Simulation summary

BiCrO4 in P2/c, no. 13
functional: r²SCAN+U+rVV10
energy above hull (E_hull): 59 meV atom⁻¹
electronic density of states at the Fermi level N(EF): 0.06 per eV per atom
bare Sommerfeld coefficient: 0.84 mJ/(mol K²)
calculated density: 6.24 g cm⁻³
E_form (SOC): -1.545 eV atom⁻¹

LaAuSi in P63/mmc, no. 194
functional: r²SCAN
energy above hull (E_hull): 0.0 meV atom⁻¹
cohesion energy: 4.95 eV atom⁻¹
electronic density of states at the Fermi level N(EF): 0.36 per eV per atom
bare Sommerfeld coefficient: 2.55 mJ/(mol K²)
calculated density: 8.61 g cm⁻³
E_form (SOC): -0.969 eV atom⁻¹

bismuth dioxide (BiO2) in I4/m, no. 87
functional: r²SCAN
energy above hull (E_hull): 198 meV atom⁻¹
cohesion energy: 3.56 eV atom⁻¹
electronic density of states at the Fermi level N(EF): 0.42 per eV per atom
bare Sommerfeld coefficient: 1.19 ×10⁻⁴ k_B/K per atom
calculated density: 6.72 g cm⁻³
E_form (SOC): -0.740 eV atom⁻¹

HfTiRu2 in Fm-3m
functional: r²SCAN
energy above hull (E_hull): 35 meV atom⁻¹
cohesion energy: 6.73 eV atom⁻¹
electronic density of states at the Fermi level N(EF): 0.16 per eV per atom
bare Sommerfeld coefficient: 1.48 mJ/(mol K²)
calculated density: 11.35 g cm⁻³
E_form (SOC): -0.821 eV atom⁻¹

ZrNb2Sb in Cmcm
functional: r²SCAN
energy above hull (E_hull): 24 meV atom⁻¹
cohesion energy: 5.72 eV atom⁻¹
electronic density of states at the Fermi level N(EF): 0.55 per eV per atom
bare Sommerfeld coefficient: 5.20 mJ/(mol K²)
calculated density: 8.13 g cm⁻³
E_form (SOC): -0.447 eV atom⁻¹

α-CoSn3
functional: r²SCAN
energy above hull (E_hull): 91 meV atom⁻¹
cohesion energy: 3.54 eV atom⁻¹
electronic density of states at the Fermi level N(EF): 0.31 per eV per atom
bare Sommerfeld coefficient: 2.92 mJ/(mol K²)
calculated density: 8.16 g cm⁻³
E_form (SOC): 0.095 eV atom⁻¹

CsLiCrTe3 in P21/m
functional: r²SCAN+rVV10
energy above hull (E_hull): 70 meV atom⁻¹
cohesion energy: 3.07 eV atom⁻¹
electronic density of states at the Fermi level N(EF): 0.23 per eV per atom
bare Sommerfeld coefficient: 3.30 mJ/(mol K²)
calculated density: 5.11 g cm⁻³
E_form (SOC): -0.799 eV atom⁻¹

Ca2Ir in I4/mcm, no. 140
functional: r²SCAN
energy above hull (E_hull): 53 meV atom⁻¹
cohesion energy: 4.08 eV atom⁻¹
electronic density of states at the Fermi level N(EF): 0.53 per eV per atom
bare Sommerfeld coefficient: 3.72 mJ/(mol K²)
calculated density: 5.99 g cm⁻³
E_form (SOC): -0.294 eV atom⁻¹

Sr2MgAg3Sn4 in P-4m2, no. 115
functional: r²SCAN
energy above hull (E_hull): 15 meV atom⁻¹
cohesion energy: 3.10 eV atom⁻¹
electronic density of states at the Fermi level N(EF): 0.41 per eV per atom
bare Sommerfeld coefficient: 9.6 mJ/(mol K²)
calculated density: 6.40 g cm⁻³
E_form (SOC): -0.411 eV atom⁻¹

RuP in Pnma
functional: r²SCAN
energy above hull (E_hull): 0.0 meV atom⁻¹
cohesion energy: 5.47 eV atom⁻¹
electronic density of states at the Fermi level N(EF): 0.19 per eV per atom
bare Sommerfeld coefficient: 0.90 mJ/(mol K²)
calculated density: 8.13 g cm⁻³
expt.: density = 8.194 g/cm³ (x-ray)

Sc5SbTe5 in C2/m, no. 12
functional: r²SCAN+rVV10
energy above hull (E_hull): 25 meV atom⁻¹
cohesion energy: 4.68 eV atom⁻¹
electronic density of states at the Fermi level N(EF): 0.41 per eV per atom
bare Sommerfeld coefficient: 10.6 mJ/(mol K²)
calculated density: 5.50 g cm⁻³
E_form (SOC): -1.361 eV atom⁻¹

L21 Pd2TiIn
functional: r²SCAN
energy above hull (E_hull): 0.0 meV atom⁻¹
cohesion energy: 4.44 eV atom⁻¹
electronic density of states at the Fermi level N(EF): 0.84 per eV per atom
bare Sommerfeld coefficient: 7.96 mJ/(mol K²)
calculated density: 9.51 g cm⁻³

Ni3Sn in Fm-3m, no. 225
functional: r²SCAN
energy above hull (E_hull): 56 meV atom⁻¹
cohesion energy: 4.38 eV atom⁻¹
electronic density of states at the Fermi level N(EF): 0.65 per eV per atom
bare Sommerfeld coefficient: 6.16 mJ/(mol K²)
calculated density: 9.71 g cm⁻³
E_form (SOC): -0.077 eV atom⁻¹
expt.: Ni3Sn (MgCd3 type, P63/mmc): formation enthalpy = -24.6 kcal/mol (298 K); Ni3Sn (P63/mmc): Sommerfeld coefficient = 9 mJ/(mol K²) (from the heat capacity, on a polycrystal)

CaTiAs in P4/nmm, no. 129
functional: r²SCAN
energy above hull (E_hull): 78 meV atom⁻¹
cohesion energy: 4.23 eV atom⁻¹
electronic density of states at the Fermi level N(EF): 0.13 per eV per atom
bare Sommerfeld coefficient: 0.90 mJ/(mol K²)
calculated density: 4.27 g cm⁻³

La3RuIn in P63/mmc, no. 194
functional: r²SCAN
energy above hull (E_hull): 0.0 meV atom⁻¹
cohesion energy: 4.60 eV atom⁻¹
electronic density of states at the Fermi level N(EF): 0.49 per eV per atom
bare Sommerfeld coefficient: 5.75 mJ/(mol K²)
calculated density: 6.98 g cm⁻³

NbPt6In in P4/mmm, no. 123
functional: r²SCAN
energy above hull (E_hull): 0.0 meV atom⁻¹
cohesion energy: 5.99 eV atom⁻¹
electronic density of states at the Fermi level N(EF): 0.15 per eV per atom
bare Sommerfeld coefficient: 2.88 mJ/(mol K²)
calculated density: 17.96 g cm⁻³
E_form (SOC): -0.593 eV atom⁻¹